Simulation summary

compound & space group & system & theory & remark & result & expt. \\
\hline
lime (CaO) & - & under biaxial strain of -1.6% in the (111) plane & DD-RSH-CAM & - & computed direct band gap 7.542 eV & unstrained CaO (Fm-3m): smallest direct gap 7.08 eV (assigned to Γ though others put the least direct gap at X, at an unstated temperature) \\
trigonal Pb5S4Se2Sn & P-3m1, No. 164 & under biaxial strain of +2.4% in the (11-20) plane & LC-ωPBE & - & computed direct band gap 4.439 eV; E_strain 9.933 meV/atom; mean biaxial stress (tension positive) 2.295 GPa & - \\
Cs2LiAg3F6 & C2 & - & HSE & - & computed direct band gap 3.225 eV & - \\
orthorhombic Ba2CaS3 & Immm, No. 71 & (001) surface plane, film thickness 13.0 Å & LDA & - & computed direct band gap 2.067 eV & - \\
monoclinic Cd2MgSSeTe & Cm, No. 8 & under biaxial strain of +3% in the (001) plane & RS-DDH & - & computed direct band gap 2.153 eV & - \\
monoclinic Cl2Cs2F4Hf & C2/m, No. 12 & - & LDA & - & computed direct band gap 5.508 eV & - \\
cubic Br3PSr3 & Pm-3m, No. 221 & - & DD-r2SCANH & - & computed direct band gap 2.963 eV & - \\
CaLa2TiO6 & R-3 & - & evGW0@r2SCAN & - & computed direct band gap 6.011 eV & - \\
orthorhombic Cd4HgSe2Te3 & Imm2, No. 44 & - & r2SCAN+rVV10 & - & computed direct band gap 0.563 eV & - \\
tetragonal Co2GaNb2P & I-42d, No. 122 & - & r²SCAN & - & computed direct band gap 0.788 eV & - \\
orthorhombic BiInO4 & Cmmm, No. 65 & - & HSE & - & computed direct band gap 0.669 eV & - \\
tetragonal Ca2LiNSe & P4/mmm, No. 123 & with the lattice vectors of LiCa2NTe & HSEsol & - & computed direct band gap 1.820 eV & - \\
rhombohedral O6SbScY2 & R3, No. 146 & - & HSE & - & computed direct band gap 4.030 eV & - \\
trigonal CdHgS2 & P3m1, No. 156 & under biaxial strain of +2.4% in the (0001) plane & HSE06@PBE & - & computed direct band gap 1.109 eV & - \\
triclinic C6H28N6S6Ge2 & P-1, No. 2 & - & DD-r2SCANH & - & computed direct band gap 5.031 eV & - \\
Ag3PS4 & P-43m & - & HSE & - & computed direct band gap 1.756 eV & Ag3PS4 (Pmn21): band gap 2.43 eV (powder, diffuse reflectance) \\
Pb2STe & I-42d & - & optPBE-vdW & - & computed direct band gap 0.651 eV & - \\
tetradymite-type Sb2SeTe2 & R-3m & +6.75% shear strain between [1-100] and [0001] & sX-LDA & doubtful: the gap is so narrow that the bands may be crossed or inverted & computed direct band gap 0.053 eV & unstrained Sb2SeTe2 (R-3m): band gap 0.34 eV (296 K, optical transmission) \\
monoclinic Ge2H4O2SSe & Pc, No. 7 & - & r²SCAN & - & computed direct band gap 3.011 eV & - \\
triclinic GeO8Pb5 & P-1, No. 2 & under biaxial strain of -1% in the (001) plane & HSE & - & computed direct band gap 3.491 eV & - \\
87R-SiC & R3m & +1.5% uniaxial strain along [1-100], other dimensions held & HSE & - & computed direct band gap 4.056 eV; E_strain 3.725 meV/atom; uniaxial stress (tension positive) 7.661 GPa & unstrained SiC (3C, F-43m): smallest direct gap 6.0 eV (298 K) \\
wurtzite InSb & P63mc & +3% shear strain between [0001] and [1-100] & TPSS & doubtful: the gap is so narrow that the bands may be crossed or inverted & computed direct band gap 0.043 eV & unstrained InSb (sphalerite, F-43m): band gap 0.17 eV (300 K, direct) \\
rhombohedral F6HgPd & R-3, No. 148 & with the lattice vectors of NiHgF6 & evGW0@r2SCAN & - & computed direct band gap 4.757 eV & - \\
tetragonal HfIN & P4/nmm, No. 129 & - & B3PW91 & - & computed direct band gap 3.619 eV & - \\